How well do first-principles methods describe CuInTe2 (I-42d)?

### Volume
| source | value | notes |
|---|---|---|
| lab | 29.33 Å³/atom | diffraction |
| PBE | 31.3 Å³/atom | calculated |
| SCAN+rVV10 | 29.48 Å³/atom | calculated |
| r2SCAN | 30.31 Å³/atom | calculated |
| LDA | 28.61 Å³/atom | calculated |
| PBE+D3 | 29.89 Å³/atom | calculated |
| optB88-vdW | 31.16 Å³/atom | calculated |
| PW91 | 31.03 Å³/atom | calculated |
| MS2 | 29.57 Å³/atom | calculated |
| r2SCAN+D3 | 29.78 Å³/atom | calculated |
| vdW-DF3-opt2 | 30.48 Å³/atom | calculated |
| HSE06 | 30.58 Å³/atom | calculated |
| PBEsol+D3 | 28.55 Å³/atom | calculated |
| WC | 30.35 Å³/atom | calculated |
| PBEsol | 29.57 Å³/atom | calculated |

### Entropy at 300 K
| source | value | notes |
|---|---|---|
| lab | 180.8 J/(mol K) | standard entropy, 298 K, integrated from measured Cp, low-temperature calorimetry |
| PET-OMAD-S (machine-learned potential) | 175.9 J/(K mol CuInTe2) | calculated |
| PBEsol | 173.4 J/(K mol CuInTe2) | calculated |

### Transverse speed of sound
| source | value | notes |
|---|---|---|
| lab | 1.85 km/s | at room temperature, by ultrasonic pulse-echo, on a polycrystal |
| lab | 1.853 km/s | polycrystal, 295 K, ultrasonic pulse-echo |
| MS2 | 1.87 km/s | calculated |
| r2SCAN+D3 | 1.91 km/s | calculated |
| PET-OMAD-S (machine-learned potential) | 1.735 km/s | calculated |
| r2SCAN | 1.92 km/s | calculated |
| AM05 | 1.88 km/s | calculated |
| LAK | 1.95 km/s | calculated |
| revTPSS | 1.81 km/s | calculated |
| LDA | 1.89 km/s | calculated |
| r2SCAN+D4 | 1.91 km/s | calculated |
| PET-OMAD-S+D3(BJ) (machine-learned potential) | 1.681 km/s | calculated |
| PBE | 1.84 km/s | calculated |
| PBEsol | 1.847 km/s | calculated |
| BEEF-vdW | 1.78 km/s | calculated |
| optB88-vdW | 1.764 km/s | calculated |

### Mean speed of sound
| source | value | notes |
|---|---|---|
| lab | 2.072 km/s | polycrystal, 295 K, Debye average of ultrasonic pulse-echo speeds |
| r2SCAN+rVV10 | 2.1 km/s | calculated |

### Band gap
| source | value | notes |
|---|---|---|
| lab | 0.95 eV | chalcopyrite, 298 K |
| lab | 1.01 eV | chalcopyrite |
| lab | 0.96 eV | approximate |
| r2SCAN | 0.43 eV | calculated |
| HSE12 | 1.31 eV | calculated |
| PBE0 | 1.35 eV | calculated |
| HSE06 | 1.02 eV | calculated |
| vdW-DF2 | 0.00 eV | calculated |
| AK13 | 0.73 eV | calculated |
| r2SCAN+D3(BJ)-ATM | 0.48 eV | calculated |
| PBEsol | 0.00 eV | calculated |
| HSE06, on the r2SCAN+rVV10 structure | 0.98 eV | calculated |
| revPBE+D3(BJ) | 0.17 eV | calculated |
| PBE | 0.00 eV | calculated |
| LAK | 0.65 eV | calculated |
| GLLB-SC | 0.70 eV | calculated |
| PBE0, on the r2SCAN+rVV10 structure | 1.60 eV | calculated |

### Cohesive energy
| source | value | notes |
|---|---|---|
| lab | 2.78 eV per atom | heat of atomization |
| PBE | 2.94 eV/atom | calculated |
| r2SCAN+rVV10 | 3.28 eV/atom | calculated |
| r2SCAN | 3.07 eV/atom | calculated |